r²SCAN gives CSiV2 in No. 194 a principal component of the electric field gradient at the vanadium site of 0.18 ×10²¹ V/m², a quadrupole asymmetry parameter for vanadium of 0.00, a V NQCC (absolute value) of 0.223 MHz, a max. NQR freq. (V) of 0.048 MHz, a principal component of the electric field gradient at the silicon site of -6.71 ×10²¹ V/m² and a quadrupole asymmetry parameter for silicon of 0.00.
PBEsol predicts that F5SrTi in No. 15 (at 4.5 GPa) (remark: without LO-TO splitting) has a top zone-centre optical mode of 587 1/cm.
r2SCAN+rVV10 predicts that CaZnBi2 in I4/mmm has a principal component of the electric field gradient at the calcium site of 0.40 ×10²¹ V/m², a quadrupole asymmetry parameter for calcium of 0.00, a Ca NQCC (absolute value) of 0.399 MHz, a max. NQR freq. (Ca) of 0.085 MHz, a principal component of the electric field gradient at the zinc site of -1.48 ×10²¹ V/m² and a quadrupole asymmetry parameter for zinc of 0.00.
rVV10 predicts that C5H4N2O3Se2 in No. 2 has a V/N of 11.7 Å³/atom.
HSE06 predicts that TaNbV2C3 in R3m has a calculated VBM–CBM gap of 0.00 eV.
r2SCAN+SOC predicts that Ag3Zr4 (100) in No. 139 (film 8.4 angstroms in thickness) (remark: doubtful: it includes the strain energy of another functional's geometry) has a γ_surf of 1.78 J m⁻².
HSE06 predicts that CuMoTi (100) in No. 129 (film 6.2 angstroms in thickness) (remark: doubtful: it includes the strain energy of another functional's geometry) has a γ_surf of 2.81 J m⁻².
r²SCAN gives TlInO2 in R-3m an electron mass m* in the basal (ab) plane of 0.25 m_0 and an electron effective mass along c of 0.33 m_0.
Measurements on GeSr2 (Pnma) find a volume of 33.67 Å³/atom (diffraction). vdW-DF-cx gives GeSr2 in No. 62 a V/N of 32.4 Å³/atom.
r²SCAN gives Ba2In5Pd4 in No. 69 a number of 5p electrons per barium atom in filled states of 6.0, a band center ε_5p − EF of occupied Ba states of -13.85 eV, a number of 4d electrons per palladium atom in filled states of 9.4, a band center ε_4d − EF of occupied Pd states of -2.96 eV, a number of 5s electrons per indium atom in filled states of 1.2 and a band center ε_5s − EF of occupied In states of -5.70 eV.
DSH predicts that the neutral F self-interstitial (F_i) in F4PdZn in No. 82 (periodic cell with 24 atoms) has a calculated largest Eg near the Fermi energy of 3.916 eV, a calculated ε(lowest unoccupied) − ε(highest occupied) of 3.916 eV, a net spin magnetization integrated over the cell of 1 μB and a largest local spin magnetic moment μ_spin of 0.446 μB.
r2SCAN+rVV10 with HSE06 band edges gives a P substitutional on S (P_S) in AsGeS in No. 52 (in the growth limit that most favours this defect) a formation energy (charge +1, Fermi level at VBM) of 0.45 eV, a formation energy (charge 0, Fermi level at VBM) of 1.13 eV and a formation energy (charge -1, Fermi level at VBM) of 2.28 eV.